DFT results

Calculations on CuAu-ordered GaAlAs2 (space group P-4m2, #115) (uniaxial [001] strain of -3.6%, laterally clamped) with GW (G0W0 from PBE) yield a calculated smallest direct gap of 1.719 eV. Calculations on KNbWO6 (space group Pmn2_1, #31) with r²SCAN yield a mean atomic volume of 13.7 Å3/atom. Calculations on Re2P (space group Pnma) with r²SCAN yield a calculated density of 16.37 g/cm^3, an atomization energy per atom of 6.46 eV/atom and a N(EF) of 0.421 per eV per atom. When Re2P (Pnma) is measured, the density is 16.4 g/cm³ (C23 type, X-ray density, X-ray powder diffraction). With r²SCAN, we obtain for TmSF (space group P6_3/mmc, #194) an E_form of -3.33 eV/atom. With a calculation of masses (PBEsol's bands fitted to HSE06's, with spin-orbit coupling), we obtain for Mg6SbPN2 (space group P4/mmm, #123) (carriers: both) a HSE06 conduction-band effective mass in the light-mass direction of 0.29 mₑ, a HSE06 electron effective mass along the heaviest direction of 0.30 mₑ, a density of states effective mass for electrons mde with the HSE06 hybrid functional of 0.68 mₑ, an assured electron DOS mass mde calculated with the HSE06 hybrid functional of 0.39 mₑ, an electron Fermi-surface complexity factor calculated with the HSE06 hybrid functional of 3.6 and an assured electron complexity factor (HSE06) of 1.8. With PBEsol+DMFT at 600 K with a fixed double counting, paramagnetic, we obtain for KMgFe4As4 (space group P4/mmm, #123) (double counting: fixed, kelvin: 600) a paramagnetic DMFT band gap of 0.0 eV, a m*/m_DFT from DMFT of 2.4, a γ per formula unit (DMFT) of 54.1 mJ/(mol K²), a maximum persistent local moment μ_loc (one Cartesian component, paramagnetic DMFT) of 1.0 Bohr magnetons and a largest single-axis instantaneous local moment from dynamical mean-field theory of 2.04 Bohr magnetons. With r²SCAN+U, we obtain for MnRuO4 (space group I41md) a calculated density of 6.11 g/cm^3 and a N(EF) of 0.094 per eV per atom. With r²SCAN+U, we obtain for MnWO4 (space group I41/a) a smaller of the donor d-orbital contribution to the VBM and the acceptor d-orbital contribution to the CBM of 42 %. Calculations on Mo2TaWN2 (space group P4mm, #99) with PET-OMat-S (machine-learned potential) yield a minimum optical phonon frequency ω_min at the Γ point (imaginary modes negative) of 102.6 cm-1. Calculations on AgAlS2 (space group P3m1, #156) (uniaxial strain ε = -0.75% along [0001]) with GGA-PBEsol yield a mean atomic volume of 17.8 Å3/atom. In the lab, unstrained AgAlS2 (P3m1) shows a volume of 18.14 Å³/atom (diffraction). Calculations on TiSb2S5 (space group C2/m) with vdW-DF-cx yield a calculated electronic band gap of 0.00 eV. Calculations on K2S3 (space group Cmc2_1, #36) with r²SCAN+rVV10 yield an ε(0) of 6.6. With r²SCAN, we obtain for NaCl-type LaS an average DOS within approximately ±0.2 eV of the Fermi level of 0.560 states/eV per atom, a mean Fermi speed of 7.146 10⁵ m/s, a direction-averaged ωp of 5.829 eV and a direction-averaged resistivity scaling figure of merit (ρ0λ) of 11.25 10⁻¹⁶ Ω m². With r²SCAN+D3(BJ), we obtain for a sheet of SnGeBi4Se8 (space group Cm, #8) (2L) a mean NN distance of 2.817 Å, a thickness between the outermost atoms of 24.31 Å and a mean interlayer distance of 13.54 Å. Calculations on zinc-blende CdS (P = 1 GPa) with GGA-PBEsol yield an orientation-averaged phonon thermal conductivity at 300 K of 14.18 W m-1 K-1 and a Tr(κL)/3 at 300 K with zero isotopic mass variance of 14.96 W m-1 K-1. As measured, CdS (P63mc) at ambient pressure has a thermal conductivity of 15.9 W/(m K) (287 K). Calculations on HgPt(CN)2 (space group Amm2, #38) with r²SCAN+rVV10 yield a mean atomic volume of 21.5 Å3/atom.